[DFT (r2SCAN)] Cr5S4 in I4/m: maximum ρλ over the transport axes = 45.0 ×10⁻¹⁶ Ω m²
[DFT (r2SCAN)] Ca2UO5 in P21/c: energy above the ground-state hull = 26 meV/atom, atomization energy per atom = 6.40 eV/atom, density = 5.67 g/cm3, DFT+SOC formation energy = -3.449 eV/atom [measured: density = 5.55 g/cm³ (294.65 K)]
[DFT (r2SCAN)] HfRh2P2 in #164: incompressibility = 192 GPa
[PBEsol+DMFT] MgCo2Al3 in #123: calculated E_g = 0.00 eV
[r2SCAN+rVV10] tetragonal HfSiS(001) grown on indium monoselenide (0001) (P-6m2): closest atomic contact across the interface = 3.57 Å, interface dipole = 0.02 eV
[r2SCAN+U] CoPdO4 in P21/c: average Bader volume per Co atom = 6.9 Å3, average Bader volume per Pd atom = 10.4 Å3, average Bader volume per O atom = 9.9 Å3
[DFT (r2SCAN)] ZnRhTeO6 in P-31c: DOS at the Fermi level = 0.38 per eV per atom
[r2SCAN+rVV10] Ba3BAsS7 in Pnma: average vibrational frequency of the barium atoms = 79 1/cm, average vibrational frequency of the boron atoms = 627 1/cm, average vibrational frequency of the arsenic atoms = 232 1/cm, average vibrational frequency of the sulfur atoms = 221 1/cm
[DFT (r2SCAN)] HfTi2N2 in Immm: shortest Ti–N distance = 2.07 Å, shortest Hf–N distance = 2.22 Å
[DFT (r2SCAN)] VFeB3 in #63: d_NN(B–B) = 1.72 Å, shortest Fe–B distance = 2.07 Å, shortest V–B distance = 2.27 Å
[hybrid DFT (HSE06)] Li6Ho(BO3)3 in P21/c, O vacancy, site 4e at 0.41 0.55 0.32 (remark: 4f levels left out): transition level ε(-/2-) measured from the VBM = 6.52 eV, transition level ε(-/2-) measured down from the CBM = 0.07 eV
[optB86b-vdW] TaRu3 in I4/mmm: density of states within about 0.2 eV of the Fermi energy = 1.042 states/eV per atom, average electron speed at the Fermi level = 4.467 10⁵ m/s
[DFT (r2SCAN)] Mo3Si on InGaAs2(001): specific interfacial energy = 1.19 J m-2
[DFT (r2SCAN)] Ce2AuP2O in P-1, at 300 K: cutoff frequency for 50% of the phonon heat transport in 100 nm grains = 48 1/cm, cutoff frequency for 90% of the phonon heat transport in 100 nm grains = 130 1/cm
[r2SCAN+rVV10] tetragonal Y2BiO2(101) grown on orthorhombic Ag3PSe4(010) (remark: this method failed a lab check: work of separation): work of separation W_sep = 1.60 J m-2
[DFT (r2SCAN)] YCr2B6 in Immm (remark: metallic, and in good metals electrons carry most of the heat): B/G ratio = 1.10, speed of sound (longitudinal) = 9.36 km s⁻¹, transverse sound velocity = 6.00 km s⁻¹, average acoustic velocity = 6.59 km s⁻¹, Debye temp. = 936 K, theoretical minimum κ_L = 2.7 W/mK
[DFT (r2SCAN)] Nb6MoFe in #139: spin wave (SW) bandwidth W_SW = 106 meV
[DFT (r2SCAN)] L11 CoPt in R-3m: volume = 13.4 Å3/atom [measured: CoPt (P4/mmm): volume = 13.34 Å³/atom (diffraction)]
[DFT (r2SCAN)] Er2Be2GeO7 in #113: formation energy from the elements = -3.16 eV/atom
[DFT (r2SCAN)] Cs2Mo3O9(SeO3) in #173, 600 K: cutoff frequency for 50% of the phonon heat transport = 62 1/cm, cutoff frequency for 90% of the phonon heat transport = 679 1/cm
[PBEsol+DMFT at 600 K with a fixed double counting] Fe4TlSb12 in #204, double counting: fixed, kelvin: 600: relative DMFT spectral weight of the magnetic ions at the poorer gap edge (taken as 0 for no gap or a gap set by a wide band) = 0.00 %
[DFT (r2SCAN)] K2Cr2NpS6 in #12: energy above the ground-state hull = 2 meV/atom, atomization energy per atom = 4.26 eV/atom, density = 3.87 g/cm3
[DFT (r2SCAN)] YCo4Ga in F-43m: Drude plasma energy ħΩ_p = 3.85 eV, root-mean-square Fermi velocity = 2.57 ×10⁵ m/s, electrical resistivity times electron MFP = 9.74 ×10⁻¹⁶ Ω m², current spin polarization = 16 %
[DFT (PBEsol)] ordered PdSe0.5S1.5 in #4, neutral S vacancy defect (site 1 of 3), 24 atoms/cell: density of states within about 0.4 eV of the Fermi energy = 0.252 states/eV per atom